Simulation summary

| compound | symmetry | functional | bulk elastic modulus [GPa] | experiment |
|---|---|---|---|---|
| strontium manganese trioxide | #221 | r2SCAN | 193 | SrMnO3 (6-layer polytype, P63/mmc): bulk modulus 143.7 GPa (powder, synchrotron XRD in diamond anvil cell) |
| Sr4Rh2TiO9 | #150 | r2SCAN | 117 | - |
| TcC3O3Cl | #217 | r2SCAN+rVV10 | 15 | - |
| Sr2Pd2Sb | #15 | r2SCAN+rVV10 | 64 | - |